Computed values

Q: What does DFT-r2SCAN give for LuAuSi in No. 187?
A: The maximum ρλ over the transport axes is 79.5 ×10⁻¹⁶ Ω m².

Q: What does DFT-PBEsol give for Ir7Ga in Fm-3m?
A: The min. optical phonon freq. at Γ (imag. as negative) is 80.51 cm⁻¹, the electron-phonon coupling constant λ is 0.426 and the mean free path l_e of conduction electrons at room temperature is 7.191 nm.

Task: estimate the rev-vdW-DF2 result for Ca3PbS4 in No. 123.
Answer: E_form -1.91 eV per atom

Task: estimate the DFT-r2SCAN result for Sr2MgP2 in No. 36 (remark: signs depend on the cell's orientation).
Answer: NLO coefficient d32 -5.49 pm/V, NLO coefficient d31 -0.92 pm/V and NLO coefficient d33 0.49 pm/V

Q: What does DFT-r2SCAN give for Zr2Rh2Al in Immm?
A: The 450 nm reflectance is 46 %, the 550 nm reflectance is 46 %, the 633 nm reflectance is 53 % and the 650 nm reflectance is 55 %.

Q: What does r²SCAN+rVV10 give for cubic InP(110) with a tetragonal AgInSe2(110) overlayer?
A: The interfacial work of separation is 1.26 J/m², the smallest cross-interface atomic separation is 2.39 Å and the interface dipole is 0.267 eV.

Q: What does r²SCAN+rVV10 give for C12H14FeN2O2S2 in P-1?
A: The conduction-band density-of-states effective mass is 8.9 m0, the effective density of states at the conduction band edge at room temperature is 6.6e+20 per cm³, the energy separation to the next conduction band is 0.01 eV, the valence-band hole effective mass is 15 m0, the DOS effective mass m*_DOS (holes) is 11 m0 and the 300 K effective density of valence-band states N_V is 8.6e+20 per cm³.

Q: What does DFT-r2SCAN give for Ca5In2Ga2 in No. 64?
A: The smallest gallium–gallium separation d_min is 2.42 Å, the NN Ca–Ga separation is 3.13 Å and the NN Ca–In separation is 3.23 Å.

Task: estimate the r²SCAN+rVV10 result for amorphous Sn8Te85S7 (remark: a learned potential made the glass).
Answer: harmonic heat capacity at 100 K 0.174 J/(g K), harmonic heat capacity at 150 K 0.190 J/(g K), harmonic heat capacity at 200 K 0.197 J/(g K), harmonic heat capacity at 250 K 0.201 J/(g K), harmonic heat capacity at room temperature 0.203 J/(g K) and harmonic heat capacity at 400 K 0.205 J/(g K)

Q: What does DFT-r2SCAN give for AuSn5As4 in No. 139?
A: The 5d orbital population per Au atom (occupied states) is 9.6, the occupied Au 5d band center relative to the Fermi level is -4.79 eV, the 5s orbital population per Sn atom (occupied states) is 1.6, the occupied Sn 5s band center relative to the Fermi level is -6.77 eV, the 5p orbital population per Sn atom (occupied states) is 2.2 and the 4s orbital population per As atom (occupied states) is 1.7.

Task: estimate the DFT-r2SCAN result for Ti4GaN2 in No. 63.
Answer: computed band gap 0.00 eV

Task: estimate the HSE06 with spin–orbit coupling result for valence-band holes in MgCN2 in No. 194.
Answer: thermoelectric power (TEP) at room temperature with doping of 1e+18 per cubic centimetre 642 μV K⁻¹, thermoelectric power (TEP) at room temperature with doping of 1e+19 per cubic centimetre 445 μV K⁻¹, thermoelectric power (TEP) at room temperature with doping of 1e+20 per cubic centimetre 251 μV K⁻¹ and thermoelectric power (TEP) at room temperature with doping of 1e+21 per cubic centimetre 96 μV K⁻¹

Task: estimate the GW (G0W0@r²SCAN) result for LaAl(BO3)2 in R-3.
Answer: computed smallest valence-to-conduction band separation at the same k-point 8.34 eV, QP weight at the VBM 0.80, quasi-particle pole strength at the conduction band bottom 0.84, computed band gap including spin-orbit coupling 8.20 eV and computed direct band gap with SOC 8.28 eV

Task: estimate the DFT-r2SCAN result for MgPdIn4 in No. 63.
Answer: average volume of magnesium atoms by Bader partitioning 8.7 Å³, average volume of palladium atoms by Bader partitioning 25.4 Å³ and average volume of indium atoms by Bader partitioning 25.6 Å³

Task: estimate the DFT-HSE06 result for NaPr(SeO4)2 in No. 2 (remark: 4f levels left out).
Answer: computed smallest valence-to-conduction band separation at the same k-point 5.86 eV

Task: estimate the r²SCAN with spin–orbit coupling result for La2BiCuS5 in No. 62 (remark: The undoped crystal's own electrons and holes change the coefficient by 10 μV/K or more up to 10¹⁸ per cm³ at 900 K, and the second set's often at heavier doping and lower temperature too. Those values hang on the gap, and on giving electrons and holes the same relaxation time. r2SCAN usually makes a gap too narrow. HSE06 gives these bands a gap of 1.56 eV).
Answer: Seebeck coefficient α at 600 K without doping -371 μV K⁻¹ and Seebeck coefficient α at 900 K without doping -295 μV K⁻¹

Task: estimate the DD-RSH-CAM result for 3R-MoSe2 in No. 160 (+1.5% uniaxial strain along [1-100]).
Answer: computed minimum direct band gap 1.941 eV
In experiments on unstrained MoSe2 (P63/mmc), the smallest direct gap is 1.54 eV (spectroscopic ellipsometry).

Task: estimate the DFT-r2SCAN result for PdTi2S4 in No. 12.
Answer: absorption cross section per unit volume of a small sphere in water from 400 to 700 nm 17 μm²/μm³ and absorption cross section per unit volume of a small sphere in water from 700 to 1350 nm 8.1 μm²/μm³

Q: What does DFT-r2SCAN give for rock-salt GaN in Fm-3m?
A: The density ρ is 7.376 g/cc, the average nearest-neighbor distance ⟨d_NN⟩ is 2.112 Å, the unit-cell parameter a is 4.225 Å and the average bond length from Ga to its 6 closest atoms is 2.112 Å.
Experimentally, GaN (P63mc) has a density of 6.15 g/cm³ (298 K).

Task: estimate the r²SCAN+rVV10 result for Cs3SrPu2Br9 in No. 164.
Answer: E_form -2.00 eV per atom

Task: estimate the DFT-r2SCAN result for ScMgPtCu in F-43m.
Answer: average volume of scandium atoms by Bader partitioning 10.4 Å³, average volume of magnesium atoms by Bader partitioning 5.6 Å³, average volume of platinum atoms by Bader partitioning 30.2 Å³ and average volume of copper atoms by Bader partitioning 19.2 Å³

Task: estimate the PET-OMat-S (machine-learned potential) result for NiCu2Sn4 in No. 166.
Answer: min. optical phonon freq. at Γ (imag. as negative) 58.03 cm⁻¹

Q: What does DFT-r2SCAN give for Mn2Fe(CN)6 in No. 162?
A: The conduction-band density-of-states effective mass is 7.2 m0, the effective density of states at the conduction band edge at room temperature is 4.8e+20 per cm³, the energy offset of the next same-spin conduction band is 0.00 eV, the valence-band hole effective mass is 3.1 m0, the DOS effective mass m*_DOS (holes) is 8.1 m0 and the 300 K effective density of valence-band states N_V is 5.8e+20 per cm³.

Q: What does DFT-r2SCAN give for HfNb2Mn in Immm?
A: The shear modulus G is 63.2 GPa, the elastic modulus is 169 GPa, the Poisson's ratio ν is 0.34, the density ρ is 10.3 g/cc, the bulk modulus B is 171 GPa and the universal anisotropy index A^U is 0.64.